| Crystal | Symmetry | System | experiment | Functional | Remark | Result |
|---|---|---|---|---|---|---|
| UOCl4 | I4/m | - | - | r2SCAN+D4 | - | net magnetic moment μ 0.00 μB per atom |
| parascandolaite (MgKF3) | - | - | - | vdW-DF-cx | - | calculated bandgap energy 7.06 eV |
| LuTlCs2F6 | Fm-3m | - | - | r2SCAN+rVV10 | - | mass per unit volume 5.86 g cm⁻³; cohesive energy Ec 4.71 eV per atom |
| TcZrSi | Pnma | - | - | r²SCAN | - | mass per unit volume 7.42 g cm⁻³; cohesive energy Ec 6.34 eV per atom; density of states at the Fermi energy 0.581 per eV per atom |
| ScIn | P4/mmm | - | - | r²SCAN | - | largest site-resolved magnetic moment 0.40 Bohr magnetons; saturation magnetic polarisation Js 0.00 T; absolute DOS spin polarization at EF 0.0 %; energy of the lowest non-ferromagnetic order relative to the ferromagnetic state -4 meV per magnetic atom |
| rock-salt BaTe | Fm-3m | +2% biaxial strain in the (110) plane | - | PBEsol on HSE06 bands + spin-orbit coupling | - | μn (directional avg., T = 300 K) 50.97 cm²/(V s); μn (∥ strain plane, avg., 300 K) 50.04 cm²/(V s); out-of-plane electron mobility at 300 K under in-plane strain 52.82 cm²/(V s) |
| Heusler InPd2Lu | - | - | a = 6.635 Å (powder X-ray diffraction) | GGA-PBEsol | - | mass per unit volume 11.51 g cm⁻³; mean nearest-neighbor separation 2.866 Å; cell parameter a 6.619 Å; average distance from the Lu site to its 8 nearest neighbors 2.866 Å |
| Cu6RhPt | P-6m2 | - | - | r²SCAN | - | volume per atom 12.3 Å³/atom |
| antifluorite ReK2Br6 | - | - | - | HSE06+D3 | - | net magnetic moment μ 0.00 μB per atom |
| full-Heusler AlVFe2 | - | - | - | PBEsol, quasi-harmonic to first order | - | average linear thermal expansion coefficient from 300 to 1000 K calculated with PBEsol 8.3 ×10⁻⁶ K⁻¹; direction-averaged linear CTE at 300 K from PBEsol 7.4 ×10⁻⁶ K⁻¹; thermodynamic Gruneisen parameter γth from PBEsol at T = 300 K 1.64 |
| Sc2AlC2 | I4/mmm | - | - | r2SCAN+rVV10 | - | enthalpy of formation -0.59 eV per atom |
| AlB2-type ZrB2 | P6/mmm | at 5 GPa | - | r²SCAN | - | density of states N(E) averaged over approximately EF ± 0.2 eV 0.098 states/eV per atom |
| SnPb2S3 | P-3m1 | - | - | PET-OMat-S (machine-learned potential) | - | VRH shear modulus G 26.56 GPa; Young's modulus (Voigt–Reuss–Hill average) 68.46 GPa; elastic tensor component C11 88.18 GPa; elastic tensor component C12 30.70 GPa; elastic tensor component C13 43.47 GPa; elastic tensor component C33 74.35 GPa |
| IrSbAs | P21/c | - | density 11.04 g/cm³ (arsenopyrite, 298 K) | r²SCAN | - | mass per unit volume 10.76 g cm⁻³; decomposition energy ΔEd (compound minus competing phases) 108 meV atom⁻¹; cohesive energy Ec 4.60 eV per atom |
| TlKCl2 | Fm-3m | - | - | an optimally tuned hybrid (PBE-based) | - | tuned short-range Fock exchange fraction α 40.1 %; spread Ω of the Wannier function used in the optimal tuning 2.47 Å² |
| CuSbSe2 | P3m1 | - | - | r²SCAN | - | lightest principal electron mass 0.16 m₀; m*e along the heaviest axis 1.56 m₀; electron effective mass for density of states calculations 0.30 m₀; interband spacing to the next-higher band at the electron band edge 0.82 eV; smallest splitting between the lowest and next conduction bands near the conduction band minimum 0.75 eV; smallest principal effective mass of holes 0.36 m₀ |
| 5 nm Ga18In18N36 film with Sr–O defect complexes | - | - | - | VASP (HSE06 on PBE+U geometries) | - | defect level position above Ev 0.4000 eV; capture barrier for electrons 0.283 eV |
| Ag3Fe | Pm-3m | - | - | GGA-PBEsol | not the ground state | bulk modulus B0 123 GPa |
| MoLa2O6 | I-42m | - | band gap 3.65 eV (powder, absorption edge from reflection spectrum) | r2SCAN+rVV10 | - | calculated direct gap Eg^dir 4.04 eV |
| Ga2InSe2S | Cm | - | - | r2SCAN+rVV10 | - | hole effective mass in the heaviest direction 2.10 m₀; vertical energy spacing from the valence band edge to the next band below 1.29 eV; smallest splitting between the lowest and next conduction bands near the conduction band minimum 0.66 eV; closest approach in energy of the top valence band to the next lower band around the VBM 1.19 eV; mean in-plane effective mass of electrons me* 0.16 m₀ |
| FeMg2O4 | I41/amd | - | - | r2SCAN+U | - | mass per unit volume 3.84 g cm⁻³; decomposition energy ΔEd (compound minus competing phases) 145 meV atom⁻¹; density of states at the Fermi energy 0.41 per eV per atom |
| Rb3SbO3 | P213 | - | - | r²SCAN | - | enthalpy of formation -1.64 eV per atom |
| β-Li3N | - | +1.5% uniaxial strain along [1-100] | - | GGA-PBEsol | - | calculated direct gap Eg,dir 2.146 eV |
| TiSiC2 | P-4m2 | - | - | GGA-PBEsol | - | electron effective mass 0.50 m₀ |
| GaAs | Cmc21 | neutral Ga-site vacancy (V_Ga), under +1% of biaxial strain in the (10-10) plane, 32-atom cell, As-rich | - | PBEsol+D3 | doubtful: it includes the strain energy of another functional's geometry | ΔEf 2.66 eV |
| zircon-type CrNdO4 | - | - | - | GGA-PBE | - | mass per unit volume 4.91 g cm⁻³; decomposition energy ΔEd (compound minus competing phases) -45 meV atom⁻¹; density of states at the Fermi energy 0.84 per eV per atom |
| YOHSe | P3m1 | - | - | r2SCAN+rVV10 | - | calculated bandgap energy 2.16 eV |
| Ga3Te2S | - | sheet | - | GGA-PBE | - | electron affinity (EA) 3.75 eV |
| β-InCl | Cmcm | - | InCl (cubic, P213): formation enthalpy -186.2 kJ/mol (298 K) | GGA-PBE | - | enthalpy of formation -0.84 eV per atom |
| Nb2BN | Cmcm | - | - | PBEsol with the coupling to phonons | - | Sommerfeld coefficient 4.01 mJ/(mol K²) |
| Ti2MgCN2 | Immm | - | - | r²SCAN | - | enthalpy of formation -1.25 eV per atom |
| half-Heusler RhScTe | - | - | - | GGA-PBE | - | enthalpy of formation -1.07 eV per atom |